First-principles data

formula  symmetry  case  measured  method  remark  theoretical minimum direct band gap [eV]
GaAl2P2As  Cm, monoclinic  -  -  PBEsol+D3  -  1.597
Sb2SeTe2  R3m  sheet, 2 layers  bulk Sb2SeTe2 (R-3m): band gap 0.34 eV (296 K, optical transmission)  HSE03  -  0.498
In2AlP2As  P3m1, trigonal  -  -  HSE06@PBE  -  1.769
InBN2  P-4m2, tetragonal  +1% biaxial strain parallel to (001), zero out-of-plane strain  -  AM05  -  0.827
InAlN2  R-3m, rhombohedral  under biaxial strain of +1% in the (0001) plane  Al0.5In0.5N (alloy, wurtzite, P63mc): optical gap 2.56 eV (film, sputtered on sapphire, degenerate n-type 10^20-10^21 cm-3, Burstein-Moss shifted)  LAK  -  3.075
KCuTiN2  P-4m2, tetragonal  -  -  TPSS  -  1.444
3C-SiC  F-43m  -2% uniaxial strain along [110]  unstrained SiC (3C, F-43m): smallest direct gap 6.0 eV (298 K)  WC  -  4.277
CdZnO2  Cm, monoclinic  -  -  PBE+D3(BJ)  doubtful: the gap is so narrow that the bands may be crossed or inverted  0.080